Simulation summary

## RbSn₂VBr₈ (P1̄)
r2SCAN+U+rVV10 shifted to the HSE06 gap results
n(0): 2.11
electronic part of the relative permittivity (ε_el): 4.46
589 nm refractive index: 2.11
zero-frequency electronic birefringence Δn(0): 0.160
birefringence at 589 nm: 0.052
direct absorption onset at α = 1 μm⁻¹: 1.93 eV

## Y₂Cr₄Si₃C₃ (C2/c)
r2SCAN meta-GGA results
Drude plasma frequency: 1.36 eV
root mean square (RMS) electron velocity on the Fermi surface: 2.32 ×10⁵ m/s
product of resistivity and mean free path: 69.0 ×10⁻¹⁶ Ω m²
lowest plasma frequency ω_p: 0.92 eV
maximum plasma frequency: 1.66 eV
product of bulk resistivity and mean free path (ρ_0λ) along the optimal axis: 49.9 ×10⁻¹⁶ Ω m²

## TiNbGa₂As₂ (P4mm), in the TiNbSi₂As₂ lattice
DFT-LDA results
DOS near E_F (about ±0.2 eV): 0.436 states/eV per atom

## La₃RhIn₃Si₂ (P6̄2m)
r2SCAN meta-GGA results
mean ε2 over 800–2500 nm (interband only, no Drude term): 20

## Na₂LaInTe₄ (P2/m)
DFT (PBEsol) results
lowest zone-center optical phonon frequency (negative if imaginary): 26.42 cm^-1

## Sc₂Ni₉Cu (P4/mmm)
r2SCAN meta-GGA results
L* (CIELAB colour): 81
CIELAB a*: 3
color parameter b*: 2
chroma in the CIE L*a*b* colour space: 3

## Ti₃B₂ (P4/mbm)
r2SCAN meta-GGA results
Ti-3d N(E_F) per eV per Ti atom: 0.72
B-2p N(E_F) per eV per B atom: 0.13

## TaN(101̄0) [P6̄2m]/ScAlN₂(100) [wurtzite (11-20)] interface
r2SCAN+rVV10 results
remark: this method failed a lab check: work of separation
ideal work of separation (W_sep): 2.80 J/m^2

## SrNiSi (Pnma)
r2SCAN meta-GGA results
L* (CIELAB colour): 72
CIELAB a*: -1
color parameter b*: 7
chroma in the CIE L*a*b* colour space: 7

## 4H-SiC (P63mc), vanadium (V, which isn't a vacancy) on Si's site next to a vacancy of Si
HSE06 hybrid DFT results
remark: V_Si–v_Si(0) can rearrange into a lower defect; V_Si–v_Si can rearrange into a lower defect; v_Si can rearrange into a lower defect
binding energy ((V_Si-v_Si)× formed from V_Si× + v_Si×, positive = bound): 0.99 eV

## SrCu₂GaSe₄ (I4̄2m)
r2SCAN meta-GGA results
bare intraband plasma frequency ħω_p: 1.95 eV
lowest of the three principal unscreened plasma energies: 1.50 eV
energy of the lowest-lying plasmon: 0.99 eV
transparency window width above the plasmon energy: 0.00 eV
percentage of solar radiation absorbed by an opaque slab: 75 %
T_lum (film thickness 10 nm): 70 %

## zinc-blende SiGe, complex formed by phosphorus at the silicon position and antimony at the silicon position, long-range-ordered alloy
HSE06 hybrid DFT results
remark: P_Si(+1) can rearrange into a lower defect
binding energy ((P_Si-Sb_Si)•• formed from P_Si• + Sb_Si•, positive = bound): -0.28 eV
binding energy ((P_Si-Sb_Si)• formed from P_Si• + Sb_Si• + e⁻, positive = bound): -0.13 eV

## Nb2C (Pnma)
r2SCAN with spin–orbit coupling results
remark: The undoped crystal's own electrons and holes change the coefficient by 10 μV/K or more up to 10²¹ per cm³ at 300 K, up to 10²¹ at 600 K and up to 10²¹ at 900 K, and the second set's often at heavier doping and lower temperature too. Those values, of which some even have their sign reversed, hang on the overlap, and on giving electrons and holes the same relaxation time. r2SCAN can close a real gap
equilibrium electron-hole pair density of the undoped crystal at 300 K: 7.8e+20 per cm³
equilibrium electron-hole pair density of the undoped crystal at 600 K: 9.4e+20 per cm³
equilibrium electron-hole pair density of the undoped crystal at 900 K: 1.2e+21 per cm³

## C₈H₉F₂N₃O₄ (P2₁)
r2SCAN+rVV10 results
single-crystal elastic constant C11: 20.0 GPa
single-crystal elastic constant C12: 10.1 GPa
single-crystal elastic constant C13: 15.7 GPa
single-crystal elastic constant C22: 28.6 GPa
single-crystal elastic constant C23: 17.2 GPa
single-crystal elastic constant C33: 47.1 GPa

## Sb (P6₃/mmc)
HSE06 hybrid DFT results
remark: doubtful: it relaxed to a cell whose proportions differ from the given one's by over 8%
cell volume per atom: 26.4 Å³/atom
expt.: volume 25.11 Å³/atom (diffraction)

## NpSO₅, nanosheet
PBEsol+U+D3(BJ) results
highest spin moment of any atom: 0.776 μ_B